1. W2Mo3Se10, sheet: DFT (r2SCAN) VBM depth below vacuum 5.5 eV
2. Rb2U3PuO12 in R-3m: DFT (r2SCAN) net magnetization 0.2 μB/atom
3. orthorhombic InS(101)/tetragonal Cu2ZnSiTe4(103): r²SCAN+rVV10 with HSE06 band edges valence band step from Cu2ZnSiTe4 to InS -0.714 eV, conduction band step from Cu2ZnSiTe4 to InS 0.296 eV
4. Mo2Mg4O9 in C2/c: r²SCAN+U bulk modulus B 156 GPa
5. Al2Cr3Ge4 in C2, (201) facet: DFT (r2SCAN) vacuum work function 4.4 eV
6. Cd3Gd2Ba4S10 in Cmc2_1: r²SCAN+rVV10 elastic stiffness constant C44 20.8 GPa, elastic stiffness constant C55 31.6 GPa, elastic stiffness constant C66 28.0 GPa
7. ZnRh3B in P6_3/mmc: DFT (r2SCAN) shear modulus μ 42.0 GPa, Young's modulus E 118 GPa, Poisson ratio (ν) 0.40, density 10 g/cm^3, bulk modulus of elasticity 201 GPa, universal anisotropy index (5G_V/GR + KV/KR − 6) 0.41
8. beta-lithium gallium oxide, n-type carriers: HSE06 + SOC Seebeck coefficient α for a doping density of 1e+18/cm³ at 300 K -381 uV/K, Seebeck coefficient α for a doping density of 1e+19/cm³ at 300 K -193 uV/K, Seebeck coefficient α for a doping density of 1e+20/cm³ at 300 K -58 uV/K
9. platinum monosilicide in Cmcm: DFT (r2SCAN) volume 16 A^3/atom [experimental value: PtSi (Pnma): volume 14.95 Å³/atom (diffraction)]
10. pyrochlore thallium metaniobate: hybrid DFT (HSE06) calculated energy band gap 1.1 eV
11. Al3AgAs2Se2 in P-4m2, Sr atom occupying an Ag lattice site, in the growth regime where the defect forms most readily: r²SCAN with HSE06 band edges E_f(q = +1, EF = E_VBM) 0.79 eV, E_f(q = 0, EF = E_VBM) 2.82 eV, E_f(q = -1, EF = E_VBM) 5.55 eV
12. Ti2Nd2O5S2 in I4/mmm, S on the O site, Wyckoff position 2a (0, 0, 0): hybrid DFT (HSE06) (remark: 4f levels left out) transition level ε(2+/0) measured from the VBM 0.20 eV, transition level ε(2+/0) measured down from the CBM 1.83 eV
13. half-Heusler IrTiSb: hybrid DFT (HSE06) electron effective mass 0.63 m_e
14. tin(IV) sulfide in R-3m, P = 1 GPa: DFT (r2SCAN) reciprocal of the direction-averaged inverse hole effective mass 0.752 m_e
15. SnZrO4 in Cmmm: rigid-ion Morse (force field) lowest optical-branch frequency at the BZ center (negative for an imaginary mode) 157.7 1/cm
16. Ca7Sb3N2 in Cmmm: DFT (r2SCAN) resistivity × MFP, worst axis 104 ×10⁻¹⁶ Ω m²
17. GaHf3C2 in P6_3/mmc, (10-10) facet: DFT (r2SCAN) surface energy γ 2.1 J m⁻²
18. Rb2In2SnO6 in C2/m: DFT (r2SCAN) convex hull distance ΔE_hull 0.0 meV/atom, cohesive energy 4.24 eV/atom, density 5.65 g/cm^3, formation energy with SOC -1.821 eV/atom
19. Pd8Ge in I4/mmm, (301) facet: DFT (r2SCAN) E_ads(H) from r2SCAN -0.64 eV, ΔE_CO* (r2SCAN) -2.048 eV, difference in adsorption energy (H minus CO) at the r2SCAN level 1.41 eV
20. LaKRb2Br6 in P2_1/c: r²SCAN+rVV10 E_f -2.1 eV/atom
21. Zn2Zr3Sc2 in R3m: DFT (r2SCAN) 400–700 nm absorption cross section per volume of a sphere in water in the small-particle limit 13 μm²/μm³, 700–1350 nm absorption cross section per volume of a sphere in water in the small-particle limit 4.0 μm²/μm³
22. Zn4Ir2Li in I4/mmm: DFT (r2SCAN) bulk modulus B 143 GPa
23. β-gallia in C2/m, O vacancy defect complexed with a H interstitial: hybrid DFT (HSE06) (remark: shallow levels aren't counted) most positive stable net charge 3 e
24. TiNi3Se2S2 in Cmm2: DFT (r2SCAN) convex hull distance ΔE_hull 99 meV/atom, cohesive energy 4.37 eV/atom, density 4.72 g/cm^3